[HSE06] orthorhombic Er₃GaS₆ (Cmc2₁) (remark: 4f levels left out): computed direct gap Eg^dir = 3.10 eV; vs expt.: band gap = 3.08 eV (powder, optical absorption edge)
[r²SCAN] Zr2Sb2O7 (C2/c): total magnetic moment per atom = 0.00 Bohr magnetons per atom
[HSE06] AlAs (F-43m), Mn migration by the interstitial mechanism, zinc-blende, charge +2, unpaired electrons: 5: barrier to long-range migration in three dimensions = 0.92 eV
[r2SCAN + SOC] monoclinic RbPb₂BiCl₈ (P2/m): valence-band spin splitting = 0.00 meV, valence-band spin-splitting strength αv = 0.00 eV Å, conduction band spin-splitting energy = 0.00 meV, coefficient α of the linear-in-k spin splitting in the conduction band = 0.00 eV Å